Formula	Space group	System	Functional	Remark	Result	experiment
zinc-blende CdSe	-	(110) surface plane, 4.3 Å film	LDA	-	surface ionization potential 5.92 eV	CdSe (wurtzite, P63mc): surface ionisation energy = 6.62 eV ((110) face, photothreshold)
AlN	-	sheet	PBE	-	ionization potential 5.32 eV	-
MgHg2Zn3O6	C2	(100) surface, 15.2 Å film	PBEsol	-	surface ionization potential 5.83 eV	-
monoclinic SnSSe	P2/m, monoclinic	2D slab, 5 layers	PBE+D3(BJ)	-	surface ionization potential 6.07 eV	-
rhombohedral WS<sub>2</sub>	-	2D slab, 2 layers	HSE06@PBE	doubtful	surface ionization potential 5.42 eV	WS2 (R3m): surface ionisation energy = 5.74 eV (film, 1 layer)
rhombohedral InBP<sub>2</sub>	R3m, rhombohedral	(11-20) surface plane, 7.4 Å film	RPBE	-	surface ionization potential 4.90 eV	-
Ruddlesden-Popper PbBa<sub>2</sub>O<sub>4</sub>	-	(001) surface plane, 19.9 Å film	WC	-	surface ionization potential 4.02 eV	-
beta-InSe	-	2D slab, 2 layers	HSE06	-	surface ionization potential 6.08 eV	-